DFT results

PaOs₃B (space group No. 194) | r²SCAN+rVV10 | V/N 14.8 Å³ per atom
Sr₅CaBr₁₂ (space group No. 12) | r²SCAN+rVV10 | V/N 35.6 Å³ per atom
full-Heusler NbFe2Al (space group Fm-3m), -1% biaxial strain in the (110) plane | DFT-PBEsol | V/N 12.3 Å³ per atom
Mo2WTiSi4 (space group Pmm2) | MACE-MPA-0 (machine-learned potential) (remark: doubtful: it relaxed to a cell whose proportions differ from the given one's by over 8%) | V/N 15.2 Å³ per atom
GdYSb₂ (space group No. 166) | DFT-PBEsol | V/N 29.0 Å³ per atom
LuNbSe₄ (space group No. 15) | DFT-PBEsol | V/N 23.2 Å³ per atom
SrIBr (space group C2/m) | r²SCAN+rVV10 | V/N 41.3 Å³ per atom
Hf₂Co₃Ga (space group No. 194) | DFT (r2SCAN) | V/N 14.3 Å³ per atom
YZnAsO (space group No. 129) | DFT (r2SCAN) | V/N 17.2 Å³ per atom
ScPd₈ (space group No. 139) | DFT (r2SCAN) | V/N 15.2 Å³ per atom
Ho9CSb5O4 (space group P4/n) | DFT (r2SCAN) | V/N 22.7 Å³ per atom
scandium niobate (ScNbO₄) (space group No. 12), +0.8% biaxial strain in the (001) plane | DFT (r2SCAN) | V/N 13.9 Å³ per atom
ordered Pd₂AgZn₀.₅Hg₀.₅ (space group No. 123) | optB86b-vdW | V/N 16.0 Å³ per atom
ordered Mg₀.₂₅Hg₀.₇₅Te₀.₂₅Se₀.₇₅ (space group No. 8) | DFT-PBEsol | V/N 29.5 Å³ per atom
Al₃BP₄ (space group No. 160) | CHGNet 0.3.0 (machine-learned potential) | V/N 18.2 Å³ per atom
AgInSiSe₄ (space group No. 82) | r²SCAN+rVV10 | V/N 26.8 Å³ per atom
Ca₃ZnO (space group No. 221) | AM05 | V/N 21.7 Å³ per atom
CsHS₂O₆F₂ (space group No. 15) | DFT (r2SCAN) | V/N 15.9 Å³ per atom
Na₂SrSn₄ (space group No. 15) | DFT (r2SCAN) | V/N 30.3 Å³ per atom; vs expt.: volume 30.15 Å³/atom (293 K, diffraction)
Co₆Al₅Si (space group No. 65) | DFT (r2SCAN) | V/N 11.2 Å³ per atom
HfZrTiN₃ (space group No. 187) | DFT (r2SCAN) | V/N 11.1 Å³ per atom
NbAl2C3 (space group P3) | r²SCAN+rVV10 | V/N 12.5 Å³ per atom
ZrCuGa2 (space group P4/mmm), at 1.5 GPa | PET-MAD-S 1.6 (machine-learned potential) | V/N 15.8 Å³ per atom
RhCuAl2 (space group Fm-3m) | DFT (r2SCAN) | V/N 13.2 Å³ per atom
RhPt₆Sb (space group No. 123) | DFT (r2SCAN) | V/N 15.8 Å³ per atom
LaAg₂Zn₃ (space group No. 63) | DFT (r2SCAN) | V/N 19.6 Å³ per atom
mercuric bromide (HgBr₂) (space group No. 36), at 3 GPa | DFT (LDA) | V/N 25.3 Å³ per atom; vs expt.: HgBr2 (Cmc21) at ambient pressure: volume 32.73 Å³/atom (diffraction)
lanthanum ferrite (LaFeO₃) (space group No. 74), +1.6% biaxial strain in the (001) plane | SevenNet-l3i5 (machine-learned potential) | V/N 12.8 Å³ per atom; vs expt.: unstrained LaFeO3 (Pnma): volume 12.10 Å³/atom (50 K, diffraction)
Li₅PS (space group No. 123), +1.6% uniaxial strain along [001] | DFT-PBEsol | V/N 14.0 Å³ per atom
Hf3InN (space group Pm-3m) | DFT-PBEsol | V/N 17.3 Å³ per atom
Ta₂Se₅ (space group No. 11) | r²SCAN+rVV10 | V/N 22.5 Å³ per atom
Ca2Pt2Al (space group Immm), -1.5% uniaxial strain along [001] | PET-OMat-S (machine-learned potential) | V/N 21.5 Å³ per atom